{"formula": "orthorhombic Au2 O3 Sn1", "sg": "P2₁2₁2₁", "xc": "HSE06", "computed band gap Eg [eV]": 1.5}
{"formula": "Eu3CmV4O16", "sg": "C222", "xc": "r2SCAN", "average volume per atom [Å3/atom]": 14}
{"formula": "Ti2NbNi3Cu3Al3", "sg": "Imm2", "case": "at 20 GPa", "xc": "optPBE-vdW", "DOS near EF (about ±0.4 eV) [states/eV per atom]": 0.343}
{"formula": "orthorhombic O1 P3 Sr3 Ta1", "sg": "Pnma", "case": "absolute temperature 600 K", "xc": "r2SCAN+rVV10", "phonon thermal conductivity along the a axis [W/m·K]": 2.4, "κ_lat (b axis) [W/m·K]": 2.3, "LTC along the c-axis [W/m·K]": 1.6}
{"formula": "Ba3B2N4", "sg": "P212121", "xc": "r2SCAN", "remark": "signs depend on the cell's orientation", "nonlinear optical coefficient d14 [pm/V]": 0.04}
{"formula": "orthorhombic strontium dialuminate", "sg": "Pmn2₁", "case": "absolute temperature 300 K", "xc": "r2SCAN", "50% quantile of the κL-weighted phonon frequency distribution [cm⁻¹]": 309, "90% quantile of the κL-weighted phonon frequency distribution [cm⁻¹]": 568}
{"formula": "smirnite (Bi₂O₂(TeO₃))", "xc": "r2SCAN+rVV10", "upper limit of the energy barrier to polarisation reversal [meV/atom]": 93.4, "upper limit on the depth of the polar energy well [meV/atom]": 93.4, "energy of the nonpolar reference structure relative to the polar phase [meV/atom]": 93.4}
{"formula": "rhombohedral As1 Br6 Li2 Na1", "sg": "R-3", "xc": "PET-OMat-S (machine-learned potential)", "Hill shear modulus [GPa]": 7.25, "polycrystalline Young's modulus (Hill) [GPa]": 18.40, "C11 [GPa]": 34.68, "C12 [GPa]": 11.10, "C13 [GPa]": 5.90, "C33 [GPa]": 15.43}
{"formula": "tetragonal Ba1 Bi1 F1 S2", "sg": "P4/nmm", "xc": "r2SCAN+rVV10", "formation energy from the elements [eV per atom]": -2.0}
{"formula": "cubic Al3 Ir1 Mo12", "sg": "Fm-3", "xc": "rMS-RPBEl", "DOS near EF (about ±0.4 eV) [states/eV per atom]": 0.700}
{"formula": "K2Mg3H8", "sg": "C2/m", "xc": "the RPA on a reaction (on r2SCAN's orbitals, with some energies from r2SCAN)", "remark": "from its rivals", "RPA mean reaction energy for full H₂ release [eV per molecule]": 1.14}
{"formula": "tetragonal Ag1 In1 Te4 Zn2", "sg": "I-42m", "case": "point defect Hᵢ, optimal growth conditions for forming the defect", "xc": "r2SCAN+rVV10 with HSE06 band edges", "formation energy in the +1 charge state with the Fermi level at the valence band maximum [eV]": 1.17, "formation energy in the -1 charge state with the Fermi level at the valence band maximum [eV]": 2.89}
{"formula": "orthorhombic Ag1 La1 Sr1 Te3", "sg": "Pnma", "xc": "r2SCAN+rVV10", "EFG tensor eigenvalue Vzz for Ag [×10²¹ V/m²]": 2.58, "Ag quadrupolar asymmetry parameter ηQ": 0.15, "EFG tensor eigenvalue Vzz for Sr [×10²¹ V/m²]": -2.02, "Sr quadrupolar asymmetry parameter ηQ": 0.30, "unsigned quadrupole coupling constant (QCC) of Sr [MHz]": 14.9, "highest Sr NQR frequency [MHz]": 2.46}
{"formula": "L21 Pd₂TiAl (110) surface", "xc": "r2SCAN", "surface energy σ [J/m²]": 1.6}
{"formula": "YVO2(SeO3)2", "sg": "P21/c", "xc": "r2SCAN", "phonon MFP at 50% of cumulative κL at 300 K from the Boltzmann transport equation with r2SCAN [nm]": 8.1, "isotopically pure average lattice thermal conductivity at 300 K (r2SCAN, BTE) [W/m·K]": 0.94, "four-phonon scattering rate of heat-carrying phonons normalized to their total rate at 300 K (Boltzmann equation, r2SCAN functional) [%]": 35.2, "max. principal κL (300 K, BTE, r2SCAN) [W/m·K]": 1.18}
{"formula": "6H-rubidium magnesium trifluoride", "case": "point defect Ho_Mg, 2a position with (x, y, z) = (0, 0, 0)", "xc": "r2SCAN with HSE06 band edges", "ZPL energy for hole capture by the 0 charge state [eV]": 8.36, "lattice reorganization energy λ (h⁺ capture, initial q = 0) [eV]": 1.36, "avg. phonon energy (h⁺ capture at q = 0) [meV]": 47, "Huang–Rhys factor (lower bound) for hole capture in the 0 charge state": 28.9, "emission peak energy for radiative hole capture in charge state 0 [eV]": 7.00}
{"formula": "orthorhombic Ca2 Sr5 Zn2", "sg": "Cmce", "xc": "r2SCAN", "closest Zn–Zn contact distance [Å]": 2.46, "nearest-neighbour bond length d(Sr–Zn) [Å]": 3.34, "nearest-neighbour bond length d(Sr–Ca) [Å]": 4.06}
{"formula": "monoclinic Ca2 Ge2 Ru1", "sg": "C2/m", "xc": "r2SCAN", "mean ε2 over 800–2500 nm (interband only, no Drude term)": 19}
{"formula": "tetragonal Hf1 Nb1 Ni2 Si4", "sg": "P4mm", "xc": "r2SCAN with spin–orbit coupling", "mL(Ni) with spins along the c direction [μ_B]": 0.031, "orbital contribution to the Nb magnetic moment with spins oriented along the a axis [μ_B]": -0.001, "orbital contribution to the Ni magnetic moment with spins oriented along the a axis [μ_B]": 0.020}
{"formula": "monoclinic Br1 Cd1 S2 Sb1", "sg": "C2/m", "xc": "r2SCAN", "theoretical density [g/cm^3]": 4.969, "nearest-neighbor distance averaged over all atoms [Å]": 2.602, "cell length a [Å]": 13.07, "lattice constant b [Å]": 3.942, "c lattice constant [Å]": 9.818, "β (conventional cell) [°]": 91.62, "observed": "a = 12.938 Å (293.15 K, X-ray diffraction, on the paper's own axes)"}
{"formula": "Ni3OF5", "sg": "P21", "xc": "r2SCAN+U", "maximum sphere-projected spin moment [μ_B]": 1.79, "mean spin splitting ⟨ΔEs⟩ of the filled bands (topmost 1 eV) [eV]": 0.033, "average spin splitting in the lowest 1 eV of unoccupied states [eV]": 0.006, "total energy of the lowest non-AM ordering minus that of the lowest AM ordering [meV per magnetic atom]": 0.3}
{"formula": "Sc3NiPd2", "sg": "P-3m1", "xc": "r2SCAN", "N_3d(EF) of Sc in states/(eV·Sc atom)": 0.60, "N_3d(EF) of Ni in states/(eV·Ni atom)": 0.48, "N_4d(EF) of Pd in states/(eV·Pd atom)": 0.18}
{"formula": "HfW7", "sg": "Im-3m", "xc": "Ziman's formula (on r2SCAN's electron-phonon coupling, with PBEsol's spin-orbit correction)", "r2SCAN phonon-limited temperature coefficient of resistivity α at 300 K with any correction for spin-orbit coupling [% per K]": 0.366}
{"formula": "trigonal barium silicide", "case": "biaxially strained by -2.25% in the (11-20) plane, cell otherwise fixed", "xc": "r2SCAN", "DOS near EF (about ±0.2 eV) [states/eV per atom]": 0.318, "average vF [10⁵ m/s]": 5.788, "polarization-averaged intraband plasma energy [eV]": 3.841, "strain energy Es [meV/atom]": 10.93, "average in-plane stress (tensile positive) [GPa]": -3.155}
{"formula": "tetragonal In2 Pd3 Zn1", "sg": "P4/mmm", "case": "fixed Mg₂Pd₃Zn cell", "xc": "PBEsol", "computed band gap Eg [eV]": 0.0}
{"formula": "monoclinic lead titanium oxide", "sg": "P2₁/m", "xc": "HSE06", "computed monolayer bandgap Eg [eV]": 4.07}
{"formula": "Cd2BiI", "sg": "I-42d", "xc": "r2SCAN+rVV10 shifted to the HSE06 gap", "computed absorption onset energy minus bandgap [eV]": 0.10, "direct-transition absorption onset at α = 10 × 10⁴ cm⁻¹ [eV]": 1.91, "linear absorption coefficient (direct transitions, 589 nm) [per μm]": 17, "ideal solar conversion efficiency of a 0.5 micron thick PV cell without phonon-assisted absorption [%]": 15.8}
{"formula": "Pd2HfGa", "sg": "Fm-3m", "xc": "r2SCAN", "formation energy from the elements [eV per atom]": -0.7}
{"formula": "monoclinic N1 O1 Sb1", "sg": "Cc", "xc": "HSE06+BSE", "exciton binding energy (lowest direct state) [eV]": 0.786, "lowest bright exciton energy [eV]": 2.324}
{"formula": "tetragonal Er2 Ga10 Os3", "sg": "P4/mbm", "xc": "r2SCAN", "occupation n_4p per Ga atom": 2.1, "gallium 4p band centre (filled states only, Fermi level at zero) [eV]": -3.90}
{"formula": "Bi25MnO40", "sg": "C2", "xc": "r2SCAN+U", "occupation n_2p per O atom": 5.0, "mean energy of the filled oxygen 2p states measured from the valence band edge [eV]": -2.82}
{"formula": "SrRhP", "sg": "P-6m2", "xc": "AM05", "remark": "without LO-TO splitting", "ω_max(Γ) [cm⁻¹]": 318}